Calculated properties

Calculations on Ga4AsP3 (P-43m) with HSE06+SOC yield a thermoelectric power of the undoped crystal at 900 K with density-of-states scattering of -610 μV K⁻¹.
With r2SCAN+rVV10, we obtain for recoil-free γ-ray resonance absorption by iridium-193 in IrSI (Pmmn, orthorhombic) a δ(Ir) relative to metallic Ir of -0.64 mm/s.
With HSE06+SOC, we obtain for conduction-band electrons in Zn4OS3 (P-43m, cubic) a maximum PF/τ at room temperature of 1.9 ×10¹⁰ W/(m K² s), a maximum PF/τ at 600 K of 5.2 ×10¹⁰ W/(m K² s) and a maximum PF/τ at 900 K of 9.9 ×10¹⁰ W/(m K² s).
Calculations on Ba4BiSn3O12 (Im-3m) with r2SCAN meta-GGA yield an average atomic basin volume of barium from Bader analysis of 22.5 Å³, an average atomic basin volume of bismuth from Bader analysis of 13.3 Å³, an average atomic basin volume of tin from Bader analysis of 9.8 Å³ and an average atomic basin volume of oxygen from Bader analysis of 13.6 Å³.
Calculations on Ga4AlN2As3 (R3m, rhombohedral) (+1% biaxial strain in the (0001) plane, other dimensions held) with r2SCAN meta-GGA yield a frequency of the lowest Γ-point optical mode (negative values denote imaginary frequencies) of 50.07 cm^-1.
With r2SCAN meta-GGA, we obtain for HgWO4 (C2/c) (at 600 K) a cubic anharmonic force as a percentage of the harmonic force at classical thermal displacements of 21, a 4ph percentage of the scattering rate of heat-carrying modes of 26 and a tunnelling contribution as a percentage of thermal conductivity of 20.
Calculations on BaSr2Zn3 (P4/mmm) with r2SCAN meta-GGA (remark: metallic, and in good metals electrons carry most of the heat) yield a B/G ratio of 1.50, a longitudinal elastic wave velocity (vl) of 3.29 km s⁻¹, a vt of 1.96 km s⁻¹, an average acoustic velocity of 2.17 km s⁻¹, a Debye characteristic temperature of 206 K and a minimum lattice thermal conductivity of 0.41 W/(m K).
With r2SCAN meta-GGA, we obtain for a zirconium substitutional on lanthanum in SrLaNiO4 (Cmcm, orthorhombic) (1 in 4) a cell length a of 5.348 Å, a b lattice parameter of 12.42 Å, a cell parameter along the c axis of 5.424 Å and a ΔV/V (per-atom volumes) of 0.158 %.
Calculations on La2TaRh3As4 (P-4m2, tetragonal) with r2SCAN meta-GGA yield a formation energy per atom of -1.0 eV per atom.
Calculations on Na2BeSiS4 (I-4) with r2SCAN shifted to the HSE06 gap yield a direct absorption edge (α = 1 μm⁻¹) of 5.22 eV, a calculated onset–gap separation (E_onset − E_gap) of 0.36 eV, a direct absorption edge (α = 10 μm⁻¹) of 5.45 eV, a direct optical absorption coefficient α at λ = 589 nm of 0.00 per μm and a limiting efficiency of a 0.5-micrometre-thick solar cell based on the direct absorption spectrum of 0.0 %.
With r2SCAN meta-GGA, we obtain for TmTa5B12 (R-3m, rhombohedral) (remark: 4f moments left out) a magnetization M of 0.0 μB/atom.
With r2SCAN+rVV10, we obtain for Hf3GeO8 (I-42m, tetragonal) a γ (most stable face and termination) of 1.56 J/m^2.
With r2SCAN meta-GGA, we obtain for BaPt2ZnSn (I-4m2, tetragonal) a Vzz(Ba) of 7.68 ×10²¹ V/m², a Ba-site field-gradient asymmetry parameter of 0.00, a magnitude of the Ba quadrupole coupling constant of 43.8 MHz, a Ba NQR frequency ν_NQR (highest line) of 21.9 MHz, a Vzz(Zn) of 2.09 ×10²¹ V/m² and a Zn-site field-gradient asymmetry parameter of 0.00.
Calculations on TaNb2Mn (Immm, orthorhombic) (on the lattice of HfNb2Mn) with r2SCAN+rVV10 yield a mean density of states in a window of roughly ±0.2 eV centred on EF of 0.588 states/eV per atom and a mean magnitude of the group velocity on the Fermi surface of 5.092 10⁵ m/s.
With vdW-DF2, we obtain for NaTlS (P4/nmm, tetragonal) an atomic volume of 28 A^3/atom.
Calculations on Fm-3m ScN(100) on P63mc AlN(10-10) with r2SCAN+rVV10 with HSE06 band edges yield a barrier height for holes going from ScN to AlN of 1.85 eV and a barrier height for electrons going from AlN to ScN of -2.87 eV.
With AM05, we obtain for HfVPt2 (Imma, orthorhombic) an atomic volume of 16 A^3/atom.
As measured, unstrained ZnIn2S4 (R3m) has a band gap of 2.99 eV (single crystal, 91 K, optical absorption). With HSE06+D3, we obtain for rhombohedral indium zinc sulfide (R3m, rhombohedral) (+1.5% biaxial strain in the (0001) plane) a calculated lowest direct band-gap energy E_dir of 1.222 eV.
Calculations on ZrAsP (Pnma, orthorhombic) with r2SCAN meta-GGA yield an As–As nearest-neighbor distance of 2.54 Å and a Zr–P nearest-neighbor distance of 2.73 Å.
With r2SCAN meta-GGA, we obtain for a (0001) slab of Sc2Fe3Al (P63/mmc, hexagonal) (Sc termination above 3 Fe) a vacuum work function of 2.7 eV.
Calculations on Y2Mg3Au9 (C222, orthorhombic) with r2SCAN meta-GGA yield an atomic volume of 19 A^3/atom.
Calculations on Pb3SeTe2 (P-3m1, trigonal) with GW (G0W0@HSE06) yield a calculated band-gap energy of 1.1 eV.
Calculations on La2CuTiS5 (Cmc21, orthorhombic) (at 600 K) with r2SCAN meta-GGA yield a frequency ω at which the normalized cumulative κL reaches 50% of 44 cm^-1 and a frequency ω at which the normalized cumulative κL reaches 90% of 112 cm^-1.
With r2SCAN meta-GGA, we obtain for HfZr2NiCu2Al3 (Amm2, orthorhombic) a reflectance at 450 nm of 52 %, a reflectance at 550 nm of 52 %, a reflectance at 633 nm of 54 % and a reflectance at 650 nm of 55 %.
Calculations on Zr2InS (R3m, rhombohedral) with r2SCAN meta-GGA yield a calculated band-gap energy of 0.0 eV.
With r2SCAN meta-GGA, we obtain for Cs2LuGaO4 (P1, triclinic) an atomic volume of 22 A^3/atom.
Calculations on 1L SnSe in contact with NbSe2 with r2SCAN+rVV10 with HSE06 band edges (remark: this method failed a lab check: a barrier's change between two contacts, against spectra) yield a barrier height ΦBn of 1.57 eV and a barrier height ΦBp of -0.0216 eV.
With PET-OMat-S (machine-learned potential), we obtain for HfPd2Au (I4/mmm, tetragonal) an atomic volume of 17 A^3/atom.
Calculations on Ag2MgSbS4 (I-4, tetragonal) with r2SCAN+rVV10 yield a Mg–S nearest-neighbor distance of 2.44 Å, a Sb–S nearest-neighbor distance of 2.51 Å and an Ag–S nearest-neighbor distance of 2.54 Å.
In the lab, unstrained LaFeO3 (Pnma) shows a volume of 12.11 Å³/atom (diffraction). Calculations on rhombohedral lanthanum orthoferrite (-3% uniaxial strain along [0001]) with r2SCAN+rVV10 yield an atomic volume of 12 A^3/atom.
Calculations on Cu3AgCl4 (I-42m) with HSE06 hybrid DFT yield a formation energy per atom of -0.6 eV per atom.
With r2SCAN meta-GGA, we obtain for Mg2ScTaO6 (R3, rhombohedral) an incompressibility of 173 GPa.